Calculated properties

According to r²SCAN+U, orthorhombic Bi3LuO6 (C222, orthorhombic) has a formation energy of -1.88 eV/atom. According to r2SCAN, cubic Fr2SiF6 (Fm-3m, cubic) has a formation energy of -3.39 eV/atom. According to PBEsol, cubic IrAsTe (P213, cubic) has a formation energy of -0.46 eV/atom. At the r2SCAN level, rhombohedral Hf4N3Se2 (R-3m, rhombohedral) shows a formation energy of -1.68 eV/atom. According to r²SCAN+U, Li2Mn3GaO8 (C2/m) has a formation energy of -2.10 eV/atom. According to PBEsol, ScPt2Si2 (P4/nmm) has a formation energy of -1.02 eV/atom. According to HSE06, LiGaO2 (Pna21) has a formation energy of -2.12 eV/atom. Experimentally, TiO2 (P42/mnm) has a formation enthalpy of -943.9 kJ/mol (298 K, CODATA review of thermochemical data). According to PBEsol, titanium dioxide(B) has a formation energy of -3.13 eV/atom. In the lab, Ni3Ti (P63/mmc) shows a formation enthalpy of -175 kJ/mol (solution calorimetry in liquid Al). At the PBE0 level, η-Ni3Ti (P63/mmc, hexagonal) shows a formation energy of -0.42 eV/atom. At the PET-OMat-S (machine-learned potential) level, Zr2NbB4 (Immm) shows a formation energy of -0.76 eV/atom. At the r²SCAN+rVV10+SOC level, tetragonal Re5V3 (P4/mmm, tetragonal) shows a formation energy of -0.27 eV/atom. According to PBEsol, orthorhombic AgYBaSSe2 (Cmcm, orthorhombic) has a formation energy of -1.64 eV/atom. At the r²SCAN+rVV10 level, monoclinic CuLaTe2 (P2/m, monoclinic) shows a formation energy of -1.13 eV/atom. At the r2SCAN level, orthorhombic InLi2BS4 (Aem2, orthorhombic) shows a formation energy of -0.98 eV/atom. According to r2SCAN, orthorhombic PdMgCa (Pnma, orthorhombic) has a formation energy of -0.60 eV/atom. In experiments on Dy2Se3 (phase not stated), the formation enthalpy is -964 kJ/mol, or -2 eV/atom (direct synthesis calorimetry). According to r2SCAN, orthorhombic dysprosium(III) selenide (Dy2Se3) (Fddd, orthorhombic) has a formation energy of -2.20 eV/atom.